Calculated properties

According to r2SCAN+U, CaLa2MoO6 (space group P21/c, monoclinic) has an elastic modulus c46 of 9.0 GPa.
At the GGA-PBEsol level, Ba2SnO2S2 (space group P21/m, monoclinic) shows a reciprocal of the direction-averaged inverse hole effective mass of 0.837 m₀.
At the DFT-LDA level, PtS2 (space group R-3m, rhombohedral) (8 GPa) shows an atomic volume of 18.6 A^3/atom. In experiments on PtS2 (P-3m1) at ambient pressure, the volume is 18.26 Å³/atom (diffraction).
At the r²SCAN level, CaTeO3 (space group P21) shows a phonon free energy at 50 K of 59 meV per atom, a phonon free energy at 100 K of 56 meV per atom, a phonon free energy at 200 K of 43 meV per atom, a phonon free energy at 298 K of 22 meV per atom, a phonon free energy at 600 K of -81 meV per atom and a phonon free energy at 1000 K of -273 meV per atom.
According to r²SCAN, BaSc4O6 (space group Cmcm, orthorhombic) has a colour parameter L* of 44, an a* of 18, a CIELAB yellow-blue coordinate b* of 32 and a CIELAB chroma of 36.
According to r2SCAN + SOC, electrons in K4GeO4 (space group P-1) has a S at carrier concentration 1e+18 cm⁻³ and T = 300 K of -394 μV/K, a S at carrier concentration 1e+19 cm⁻³ and T = 300 K of -204 μV/K and a S at carrier concentration 1e+20 cm⁻³ and T = 300 K of -64 μV/K.
According to r²SCAN, CaAl5 (space group P6/mmm, hexagonal) has an orbital-resolved DOS at EF for Ca 3d (eV⁻¹ per Ca atom) of 0.29 and an orbital-resolved DOS at EF for Al 3p (eV⁻¹ per Al atom) of 0.25.
According to r2SCAN+D3, MgTa2O6 (space group P42/mnm) has a ΔHf of -3.15 eV per atom.
At the WC level, ordered Hg0.2Zn0.8S0.6Se0.4 (space group Imm2, orthorhombic) shows an average electron effective mass of 0.10 m₀.
At the r²SCAN level, the (101) surface plane of K2LiAlP2 (space group Ibam, orthorhombic) (KP-terminated, with LiAl beneath) shows an energy of the lowest unoccupied surface state below the CBM of 0.37 eV and a half the trace of the surface stress tensor (tensile positive) of 0.3 N/m.
At the r2SCAN+rVV10 level, La2AuGaTe5 (space group Cmc21, orthorhombic) shows a hole mass along the b-axis of 0.34 m₀, an a-axis hole effective mass of 1.0 m₀ and a hole effective mass along the c axis of 1.7 m₀.
According to r²SCAN, LuScIn (space group P63/mmc, hexagonal) has a real permittivity ε′ at 633 nm of -3.2 and an imaginary part of the dielectric constant at a wavelength of 633 nm of 17.
At the r2SCAN+rVV10 level, Tl2CuCrSe4 (space group C2/c, monoclinic) shows a net magnetization of 0.12 Bohr magnetons per atom.
According to r²SCAN, Sc2Ni3Pt3 (space group Pmmm, orthorhombic) has an orbital-resolved DOS at EF for Sc 3d (eV⁻¹ per Sc atom) of 0.17, an orbital-resolved DOS at EF for Ni 3d (eV⁻¹ per Ni atom) of 0.82 and an orbital-resolved DOS at EF for Pt 5d (eV⁻¹ per Pt atom) of 0.27.
At the r²SCAN level, CaNiIn4 (space group Cmcm, orthorhombic) shows a ρλ product along the least favorable axis of 22.9 ×10⁻¹⁶ Ω m².
At the r²SCAN level, NaLiTcF6 (space group P-31c, trigonal) shows an electric field gradient Vzz at Na of -0.17 ×10²¹ V/m², a quadrupole asymmetry parameter for sodium of 0.00, an abs(CQ) for Na of 0.428 MHz, a highest-frequency Na NQR line of 0.214 MHz, an electric field gradient Vzz at Li of -0.029 ×10²¹ V/m² and a quadrupole asymmetry parameter for lithium of 0.00.
According to r2SCAN + SOC, ordered Sn0.5Ge0.5Te (space group R3m, rhombohedral) (remark: The undoped crystal's own electrons and holes change the coefficient by 10 μV/K or more up to 10¹⁹ per cm³ at 300 K, up to 10²⁰ at 600 K and up to 10²⁰ at 900 K, and the second set's often at heavier doping and lower temperature too. Those values, of which some even have their sign reversed, hang on the overlap, and on giving electrons and holes the same relaxation time. r2SCAN can close a real gap. HSE06 gives these bands a gap of 0.05 eV) has an intrinsic carrier density at room temperature of 1.9e+19 per cm³, an intrinsic carrier density at 600 K of 4.4e+19 per cm³ and an intrinsic carrier density at 900 K of 8.3e+19 per cm³.
According to r²SCAN, LaNi9Si2 (space group I41/amd, tetragonal) has a real permittivity ε′ at 633 nm of -11 and an imaginary part of the dielectric constant at a wavelength of 633 nm of 24.
At the r²SCAN level, MoSi2-type Au2Al (uniaxial strain ε = +0.8% along [110]) shows a lattice parameter a of 3.354 Å, a c-axis length of 8.761 Å, a crystal density of 14.18 g/cm3, a ⟨dNN⟩ of 2.730 Å, a shortest Al–X distance (X in the first shell) of 2.730 Å and a distance from aluminum to the furthest atom in its first coordination sphere of 3.354 Å.
At the r²SCAN level, Ca2ZrRuO6 (space group P21/c) shows a ratio of bulk to shear moduli (K/G) of 2.30, a longitudinal speed of sound of 7.42 km/s, a transverse sound velocity of 3.89 km/s, an average elastic wave velocity vm of 4.36 km/s, a T_Debye of 564 K and a κ_min of 1.6 W m⁻¹ K⁻¹.
According to r²SCAN, B6O (space group Cmcm) has an electron effective mass along b of 0.30 m₀, an electron effective mass along the c axis of 0.38 m₀ and an a-axis electron effective mass of 0.39 m₀.
At the revTPSS level, Ti4MoC5 (space group R-3m, rhombohedral) shows a ΔHf of -0.80 eV per atom.
According to r²SCAN, B19 TiAu (space group Pmma, orthorhombic) (temperature: 600 K) has a frequency at which the normalised accumulated lattice thermal conductivity reaches 50% of 53 1/cm and a frequency at which the normalised accumulated lattice thermal conductivity reaches 90% of 172 1/cm.
At the r²SCAN level, Y4RhSe2S (space group P2/m, monoclinic) shows an imaginary part of the interband dielectric function at 0.5 eV of 45, an imaginary part of the interband dielectric function at 0.75 eV of 24, an imaginary part of the interband dielectric function at 1 eV of 11, an imaginary part of the interband dielectric function at 1.25 eV of 6.0, an imaginary part of the interband dielectric function at 1.5 eV of 4.0 and an imaginary part of the interband dielectric function at 2 eV of 4.4.